Simulation summary

Formula	Space group	Method	Remark	Energy of formation [eV per atom]	measured
Al₂S₄Sr	No. 66	DFT-r2SCAN	-	-1.69	-
Sb₃ScTe₆	No. 166	HSE06+D3	-	-0.45	-
GaMg₂	No. 194	DFT (LDA)	-	-0.02	GaMg2 (P-62c): formation enthalpy = -27.2 kJ/mol (derived from measured fusion and liquid mixing enthalpies, fusion and mixing calorimetry)
Cd₂GeS₄	No. 82	DFT-r2SCAN	-	-0.63	-
HfMo6P4	P-6m2	MACE-MPA-0 (machine-learned potential)	-	-0.64	-
Mn2Ni3Ge	P63/mmc	DFT-r2SCAN	-	-0.32	-
GeHRhTh	No. 129	DFT-r2SCAN	-	-0.88	-
K2InH5	P4/mmm	DFT (LDA)	-	-0.17	-
AuBe5-type Ni₅Zr	-	DFT-r2SCAN	-	-0.30	formation enthalpy = -209.9 kJ/mol, or -0.3625 eV/atom (powder, calorimetry)
AlCaCsF₆	No. 74	DFT-r2SCAN	-	-3.85	-
Sr4NiZn3	Pm	DFT-r2SCAN	-	-0.15	-
Cs3H2F	Immm	DFT-PBEsol	-	-1.02	-
Ag₂BaO₄Sr	No. 123	DFT-r2SCAN	-	-1.64	-
At₂MgO₆	No. 4	DFT-r2SCAN	-	-0.99	-
Ga₃RuZr₂	No. 6	DFT-r2SCAN	-	-0.59	-
Co₂MgZr₃	No. 123	DFT (LDA)	doubtful: it includes the strain energy of another functional's geometry	-0.18	-
Br₅ClRb₂Zr	No. 107	DFT-r2SCAN	-	-2.04	-
bridgmanite (MgO₃Si)	-	DFT-r2SCAN	-	-2.87	formation enthalpy = -1457 kJ/mol (Mg-perovskite, 298 K)
Al₅GaNi₆	No. 65	AM05	doubtful: it includes the strain energy of another functional's geometry	-0.65	-
type-II clathrate Si	Fd-3m	DFT-r2SCAN	-	0.08	-
Ti4Mo13Re3S32	R3m	DFT-r2SCAN	-	-0.94	-
GaLa₄Se₂Te	No. 10	r2SCAN+rVV10	-	-1.75	-
delafossite AgInO₂	No. 166	DFT-r2SCAN	-	-1.27	-
CuY₃	No. 123	rMS-RPBEl	-	-0.08	-